{"formula": "BaMg2Ge2", "sg": "I4/mmm", "xc": "DFT-r2SCAN", "interband imaginary permittivity ε″ at 0.5 eV": 8.6, "interband imaginary permittivity ε″ at 0.75 eV": 11, "interband imaginary permittivity ε″ at 1 eV": 10, "interband imaginary permittivity ε″ at 1.25 eV": 19, "interband imaginary permittivity ε″ at 1.5 eV": 17, "interband imaginary permittivity ε″ at 2 eV": 18}
{"formula": "trigonal Cd₃Zn₃Se₅Te", "sg": "#156", "xc": "Stillinger-Weber (force field)", "incompressibility [GPa]": 60}
{"formula": "orthorhombic CaPt₂Au₁₀", "sg": "#69", "xc": "DFT-r2SCAN", "ħω_p [eV]": 4.69, "square root of the mean-square Fermi velocity [×10⁵ m/s]": 7.68, "interconnect figure of merit ρλ [×10⁻¹⁶ Ω m²]": 18.2, "min. plasma freq. [eV]": 4.00, "largest intraband plasma frequency [eV]": 5.08, "resistivity–mean free path product along the best axis [×10⁻¹⁶ Ω m²]": 16.1}
{"formula": "rhombohedral Zr₄CuC₂N", "sg": "#166", "xc": "DFT-r2SCAN", "optical dielectric constant (real part, 633 nm)": 5.5, "optical dielectric constant (imaginary part, 633 nm)": 18}
{"formula": "MnIrSn", "sg": "F-43m", "xc": "rev-vdW-DF2", "cell volume per atom [Å³ per atom]": 19.0, "experiment": "volume = 19.69 Å³/atom (diffraction)"}
{"formula": "tetragonal Sr₄Pd₃Bi₈", "sg": "#115", "xc": "r2SCAN+rVV10", "interband imaginary permittivity ε″ at 3 eV": 4.8, "interband imaginary permittivity ε″ at 5 eV": 6.7}
{"formula": "monoclinic Ba₂AuIn₂", "sg": "#12", "xc": "DFT-r2SCAN", "PDOS(EF) of barium 5d orbitals per eV per atom of Ba": 0.66, "PDOS(EF) of gold 5d orbitals per eV per atom of Au": 0.11, "PDOS(EF) of indium 5s orbitals per eV per atom of In": 0.036, "PDOS(EF) of indium 5p orbitals per eV per atom of In": 0.97}
{"formula": "ordered GeS₁.₅Se₀.₅", "case": "2D sheet, on the lattice of Sn2S3Se", "xc": "DFT-PBEsol", "mh* (harmonic average over directions) [mₑ]": 0.314}
{"formula": "R-3m PtCoO2(01-12) on Fd-3m ZnGa2O4(100), fit 2", "xc": "r2SCAN+rVV10 with HSE06 band edges", "remark": "this method failed a lab check: a barrier's change between two metals on one substrate", "Ec − EF at the interface [eV]": 0.286, "EF − Ev at the interface [eV]": 4.13}
{"formula": "monoclinic C₁₀H₁₂Br₄N₂Pb", "sg": "#12", "xc": "r2SCAN+rVV10", "shear modulus G [GPa]": 5.5, "modulus of elasticity in tension [GPa]": 15.0, "Poisson coefficient": 0.37, "volumetric mass density [g/cm3]": 3.00, "incompressibility K [GPa]": 17.4, "AU": 8.9}
{"formula": "monoclinic Sr₃CoRuO₆", "sg": "#15", "xc": "r2SCAN+U", "electron effective mass along b [mₑ]": 4.4, "electron effective mass perpendicular to the bc plane [mₑ]": 4.5}
{"formula": "monoclinic SrSnSiO₅", "sg": "#15", "xc": "GW (G₀W₀@r2SCAN)", "calculated min. direct gap [eV]": 6.28, "VBM quasiparticle weight Z": 0.79, "quasi-particle pole strength at the conduction band bottom": 0.85, "calculated SOC-corrected band gap [eV]": 6.06, "calculated SOC-corrected minimum direct gap [eV]": 6.28}